We ran HSE03 on calcium aluminum telluride (Ca2Al2Te5) (P-3m1, No. 164) and found that its calculated E_g^dir is 0.892 eV.
When Pb5SSe4 (C2/m) is calculated with HSE06, the calculated E_g^dir is 0.793 eV.
When Tl2PdS2 (Cmc21) (on the lattice of K2PdS2) is calculated with OFR2, the calculated E_g^dir is 0.608 eV.
We ran PBEsol on KAsF6 (R-3) (+3% uniaxial strain along [0001]) and found that its calculated E_g^dir is 5.268 eV.
We ran HSE06 on Ga2Al3P2Bi3 (R3m, No. 160) (at the lattice parameters of Ga2Al3P2Sb3) and found that its calculated E_g^dir is 0.272 eV.
When Mg4GeS2O3 (Cm, No. 8) is calculated with HSE06, the calculated E_g^dir is 3.027 eV.
We ran GW (G0W0@r²SCAN) on C4H4Cl2 (P-1, No. 2) and found that its calculated E_g^dir is 5.623 eV.
We ran HSE06 on scandium calcium bismuth oxide (ScCa2BiO6) (R3, No. 146) and found that its calculated E_g^dir is 3.958 eV.
When Ga2AlP3 (P3m1) is calculated with r²SCAN0, the calculated E_g^dir is 3.771 eV.
We ran SOGGA11-X on ZnPbSn2P3Sb (P1, No. 1) (biaxially strained by +0.5% in the (100) plane) and found that its calculated E_g^dir is 2.545 eV.
We ran r2SCAN on a (110) surface slab of rubidium scandium oxide (RbScO2) (film thickness ~10 Å, plane indexed on the ordered lattice, Cs replacing the outermost Rb atoms) and found that its calculated E_g^dir is 3.079 eV.
We ran DSH on vacancy-ordered double perovskite Rb2TiCl6 and found that its calculated E_g^dir is 5.549 eV.
When GaAl3SbAs3 (R3m, No. 160) is calculated with mBJ, the calculated E_g^dir is 1.329 eV.
When LaTaN2O (Fmmm, No. 69) (biaxially strained by +1.5% in the (001) plane, cell otherwise fixed) is calculated with PBEsol, the calculated E_g^dir is 0.730 eV. As measured, unstrained LaTaN2O (alloy, Imma) has a band gap of 2.0 eV (optical measurement).
When barium palladium oxide (BaPdO3) (P6322, No. 182) (at the lattice parameters of CaPdO3) is calculated with PBEsol, the calculated E_g^dir is 1.831 eV.
We ran HSE06 on Sc2VAsO8 (I-4, No. 82) (-1% axial strain in the [001] direction) and found that its calculated E_g^dir is 4.338 eV, its directionally averaged hole effective mass (harmonic mean) is 2.444 m0, its E_strain is 0.704 meV per atom and its axial stress under uniaxial loading (tensile positive) is -1.920 GPa.
When Mg2CdHgSeTe3 (Pm, No. 6) is calculated with PBEsol, the calculated E_g^dir is 0.987 eV.
We ran HSE06 on CsPdC2N2Br (I4/mmm, No. 139) and found that its calculated E_g^dir is 3.033 eV.
We ran DD-RSH-CAM on As2S2Se (R3m) (+0.5% biaxial strain in the (0001) plane) and found that its calculated E_g^dir is 1.069 eV.
We ran HISS on double perovskite LiLa2NbO6 and found that its calculated E_g^dir is 5.926 eV.
When C3H9ClSi (P21/m) (at 0.5 GPa) is calculated with DD-RSH-CAM, the calculated E_g^dir is 9.768 eV.
When magnesium scandium oxide (Mg3Sc2O6) (R3m, No. 160) (at the lattice parameters of Mg3Ga2O6) is calculated with HSE06, the calculated E_g^dir is 4.703 eV.
We ran GW (G0W0@HSE06) on tetragonal KN3 (-2% axial strain in the [100] direction) and found that its calculated E_g^dir is 7.732 eV.
We ran LAK on GaBNP (P3m1, No. 156) (biaxially strained by -2.4% in the (0001) plane) and found that its calculated E_g^dir is 1.073 eV.
We ran MVS on chalcopyrite ZnSnN2 (I-42d) and found that its calculated E_g^dir is 0.949 eV.
We ran RS-DDH on C6H4Br2S (P21/c, No. 14) (1 GPa) and found that its calculated E_g^dir is 4.315 eV.
When potassium calcium magnesium phosphide (K2CaMgP2) (P-4m2, No. 115) is calculated with LDA, the calculated E_g^dir is 1.472 eV.
We ran PBEsol on Ga4BP5 (I-4m2, No. 119) and found that its calculated E_g^dir is 0.532 eV.
We ran HSE06 on barium zinc oxide (BaZnO2) (Cmcm, No. 63) and found that its calculated E_g^dir is 3.848 eV.
We ran PBEsol on Sr2AuP (R-3m) and found that its calculated E_g^dir is 0.409 eV.
We ran HSE06 on cadmium zinc selenide (Cd5Zn2Se7) (R3m, No. 160) (biaxially strained by +0.5% in the (0001) plane) and found that its calculated E_g^dir is 1.592 eV, its E_strain is 0.232 meV per atom and its average in-plane normal stress (+ tensile, − compressive) is 0.460 GPa.
We ran HSE06 on the (100) face of AuSbS2 (P-1, No. 2) (slab thickness = 10.7 Å) and found that its calculated E_g^dir is 2.288 eV.